When orthorhombic NiTiTe2 (space group Cmce) is calculated with r²SCAN+rVV10, the volume is 23 Å³/atom.
When monoclinic SrAu4Sn (space group C2/m) is calculated with r2SCAN, the volume is 23 Å³/atom.
When cubic AgCaCoH6 (space group F-43m) is calculated with PBEsol, the volume is 8 Å³/atom.
We ran r2SCAN on GdB2C (space group Pbam) and found that its volume is 11 Å³/atom.
When trigonal RbCdSbF6 (space group P312) is calculated with LDA, the volume is 19 Å³/atom.
When orthorhombic Sc2CuGe (space group Amm2) is calculated with r2SCAN, the volume is 19 Å³/atom.
We ran r2SCAN on monoclinic Ra2LaPaO6 (space group C2/m) and found that its volume is 18 Å³/atom.
When monoclinic InSiTe3 (space group C2/m) is calculated with r²SCAN+rVV10, the volume is 32 Å³/atom.
When monoclinic K2BaPbF8 (space group P2/m) is calculated with r2SCAN, the volume is 18 Å³/atom.
When cubic BaLa2O4 (space group Fd-3m) is calculated with r2SCAN, the volume is 21 Å³/atom.
We ran PET-OMat-S (machine-learned potential) on rhombohedral ordered YTe0.5S0.5 (space group R3m) and found that its volume is 25 Å³/atom.
When tetragonal Be2OS (space group I-42d) is calculated with r2SCAN, the volume is 10 Å³/atom.
When trigonal Zr3C2 (space group P-3m1) is calculated with rev-vdW-DF2, the volume is 15 Å³/atom.
When orthorhombic Pd3Zn2Si (space group Cmmm) is calculated with r2SCAN, the volume is 14 Å³/atom.
When rhombohedral ZnMn4S8 (space group R-3m) is calculated with r2SCAN, the volume is 19 Å³/atom.
We ran r2SCAN on Ag3Al4 (space group C2/m) and found that its volume is 17 Å³/atom.
When monoclinic Na3Tb2ScTe6 (space group C2/m) is calculated with r²SCAN+rVV10, the volume is 30 Å³/atom.
When rhombohedral TiCuB (space group R3m) is calculated with r2SCAN, the volume is 12 Å³/atom.
When monoclinic Li2AcAlSe3S (space group Cm) is calculated with PET-OMat-S+D3(BJ) (machine-learned potential), the volume is 22 Å³/atom.
When orthorhombic Mg2FeScMo2O8 (space group Pmma) is calculated with HSE06, the volume is 11 Å³/atom.
As measured, Ca3PCl3 (Pm-3m) has a volume of 26.22 Å³/atom (diffraction). We ran r²SCAN+rVV10 on Ca3PCl3 (space group Pm-3m) and found that its volume is 26 Å³/atom.
When tetragonal InBSb2 (space group P-4m2) (-0.8% uniaxial strain along [001]) is calculated with TM, the volume is 25 Å³/atom.
We ran r2SCAN on rhombohedral Sc4NiRh2Ag (space group R-3m) and found that its volume is 17 Å³/atom.
We ran SevenNet-l3i5 (machine-learned potential) on FeCo8 (space group I4/mmm) and found that its volume is 11 Å³/atom.